LaPd$_{4}$In$_{6}$ (I$\bar{4}$2m, no. 121); r2SCAN meta-GGA; interband ε2 (3 eV) 12; interband ε2 (5 eV) 5.3
CuCrS2 (R3m); r2SCAN meta-GGA; density 4.57 g/cm³; energy above competing phases 10 meV/atom; cohesive energy 4.09 eV/atom
3R-MoS2 (R3m), +1% uniaxial strain along [1-100]; rVV10 (remark: without LO-TO splitting); highest zone-center phonon 439 cm-1 [measured: unstrained MoS2 (P63/mmc): highest zone-centre phonon = 470 cm⁻¹ (300 K, infrared reflectivity)]
TlRuO4Cl (C2/m); r2SCAN+rVV10; electrons per atom (filled shells, Cl 3p) 5.4; band centre from the valence band top (filled shells, Cl 3p) -2.26 eV; electrons per atom (filled shells, O 2p) 4.6; band centre from the valence band top (filled shells, O 2p) -3.80 eV
MgAl$_{2}$O$_{4}$ spinel (Fd$\bar{3}$m, no. 227), magnesium on the aluminum site (Mg$_\text{Al}$); r2SCAN with HSE06 band edges (remark: further charges may be stable); transition level above valence band (0/-1) 1.67 eV; transition level below conduction band (0/-1) 5.51 eV
KCdZn$_{2}$(BO$_{3}$)$_{2}$F (P$\bar{3}$1c, no. 163); r2SCAN meta-GGA; electron effective mass 0.47 m_e
GdRu$_{3}$B$_{2}$ (P6/mmm, no. 191); r2SCAN meta-GGA; largest atomic moment 7.12 μB; magnetisation 0.95 T; size of the spin polarisation at Fermi level 19 %; lead of parallel spins over the best other order 33 meV per magnetic atom
LiSrN (P4$_{2}$/mmc, no. 131); r2SCAN meta-GGA; vibrational free energy (50 K) 54 meV/atom; vibrational free energy (100 K) 52 meV/atom; vibrational free energy (200 K) 40 meV/atom; vibrational free energy (298 K) 20 meV/atom; vibrational free energy (600 K) -80 meV/atom; vibrational free energy (1000 K) -269 meV/atom
Mg2SnGeN4 (I-42m); HSE06 hybrid DFT; computed band gap 2.54 eV
Sr2GeTe2S2 (P21/m), at 300 K; r2SCAN+rVV10; frequency below which heat is carried (50%) 27 cm-1; frequency below which heat is carried (90%) 117 cm-1
TlGeS$_{2}$ (Pnma, no. 62); r2SCAN+rVV10; rms displacement along one axis at 298 K (Tl) 0.190 Å; rms displacement along one axis at 298 K (Ge) 0.121 Å; rms displacement along one axis at 298 K (S) 0.141 Å
La2InN (P63/mmc); PET-OMat-S (machine-learned potential) (remark: without LO-TO splitting); highest zone-center phonon 288 cm-1
AsS$_{2}$ (C2/m, no. 12); r2SCAN meta-GGA; volume 23.0 Å³/atom
BaS (Pm$\bar{3}$m, no. 221), at p = 3 GPa; MACE-MPA-0 (machine-learned potential); volume 27.2 Å³/atom [measured: BaS (Fm-3m) at ambient pressure: volume = 32.58 Å³/atom (diffraction)]
ScTaRu$_{2}$ (P4/mmm, no. 123); r2SCAN meta-GGA; reflectance (450 nm) 51 %; reflectance (550 nm) 53 %; reflectance (633 nm) 53 %; reflectance (650 nm) 52 %
CsZnPuCl6 (P312); r2SCAN+rVV10; distance to the next valence band of its spin 0.15 eV; distance to the valence top of the other spin 2.46 eV
Ba$_{2}$Al$_{4}$Si$_{3}$Ge (P$\bar{4}$m2, no. 115); SG4; lowest optical phonon at the zone centre (negative if imaginary) 67.32 cm⁻¹
HfTa$_{3}$C$_{4}$ (Pm$\bar{3}$m, no. 221), partner: Zn(0001); a learned potential, on a structure that it relaxed and DFT didn't; work of adhesion to Zn(0001) by a learned potential, on a structure that it relaxed and DFT didn't 1.43 J/m²; wetting ratio with Zn(0001) by a learned potential, on a structure that it relaxed and DFT didn't 1.185
Mg30ZnNiO32 (P4/mmm); r2SCAN+U; shear modulus 132 GPa; Young's modulus 314 GPa; Poisson ratio 0.19; density 3.81 g/cm³; hydrostatic bulk modulus 169 GPa; universal anisotropy index 0.16
Zr$_{2}$Fe (I4/mcm, no. 140), Zr 3d level, reference: zirconium, in space group 194; r2SCAN meta-GGA; binding energy from the Fermi level 178.40 eV; binding energy shift -0.40 eV; initial state part of the shift -0.40 eV; screening part of the shift 0.00 eV
Bi$_{2}$Si$_{3}$O$_{9}$ (P6$_{3}$/m, no. 176); r2SCAN+SOC; valence spin splitting 0.00 meV; valence spin splitting coefficient α 0.00 eV Å; conduction spin splitting 0.00 meV; conduction spin splitting coefficient α 0.00 eV Å
TlInS$_{2}$ (R$\bar{3}$m, no. 166); r2SCAN meta-GGA; computed band gap 0.97 eV [measured: TlInS2 (monoclinic layered, C2/c): band gap = 2.23 eV (300 K, optical measurements)]
Ca$_{26}$Pb(O$_{2}$)$_{27}$ (I4/mmm, no. 139); r2SCAN meta-GGA; volume 12.1 Å³/atom
MnNi2Al5 (I4/mmm); r2SCAN meta-GGA; interband ε2 (3 eV) 15; interband ε2 (5 eV) 12
Ba$_{2}$Cu$_{2}$HfSe$_{5}$ (C2/m, no. 12), conduction electrons; HSE06+SOC; Seebeck coefficient at 300 K (doping 1e+18 per cm³) -434 μV/K; Seebeck coefficient at 300 K (doping 1e+19 per cm³) -242 μV/K; Seebeck coefficient at 300 K (doping 1e+20 per cm³) -94 μV/K; Seebeck coefficient at 300 K (doping 1e+21 per cm³) -21 μV/K
CuAl$_{2}$ (I4/mmm, no. 139); r2SCAN meta-GGA; volume 14.2 Å³/atom [measured: CuAl2 (I4/mcm): volume = 14.96 Å³/atom (diffraction)]
CsTlTcFCl$_{5}$ (Imm2, no. 44); r2SCAN meta-GGA; density 4.264 g/cm³; mean distance to the nearest neighbour 2.504 Å; lattice constant a 7.009 Å; lattice constant b 7.259 Å; lattice constant c 9.665 Å; mean distance from Cs to its 12 nearest neighbours 3.528 Å
PbIn$_{2}$PaCl$_{8}$ (P2/m, no. 10); r2SCAN+rVV10; electrons per atom (filled shells, Pb 6s) 2.0; band centre from the valence band top (filled shells, Pb 6s) -8.15 eV; electrons per atom (filled shells, Pb 6p) 1.1; electrons per atom (filled shells, In 5s) 1.9; band centre from the valence band top (filled shells, In 5s) -2.94 eV; electrons per atom (filled shells, In 5p) 0.7
CuZnW2O8 (P1); r2SCAN and HSE06 (remark: signs depend on the cell's orientation); piezoelectric strain coefficient (d21) -2.9 pC/N; piezoelectric strain coefficient (d22) 0.7 pC/N; piezoelectric strain coefficient (d23) -3.9 pC/N; piezoelectric strain coefficient (d24) -7.4 pC/N; piezoelectric strain coefficient (d25) -15.4 pC/N; piezoelectric strain coefficient (d26) -2.0 pC/N
Nb3TaTiMo2 (R-3m), 2 + 2 superlattice; GGA-PBEsol; formation energy -0.08 eV/atom
glassy Se$_{0.8}$Ge$_{0.13}$Sb$_{0.07}$; r2SCAN+rVV10 (remark: a learned potential made the glass; its conductivities tend to be high); Cahill-Pohl minimum thermal conductivity at 300 K 0.24 W/(m K); Cahill-Pohl minimum thermal conductivity at high temperature 0.25 W/(m K); longitudinal speed of sound 2.10 km/s; transverse speed of sound 1.13 km/s
ScGaAl (P4/nmm, no. 129); GGA-PBEsol (remark: doubtful); Drude plasma energy (in the basal plane) 4.506 eV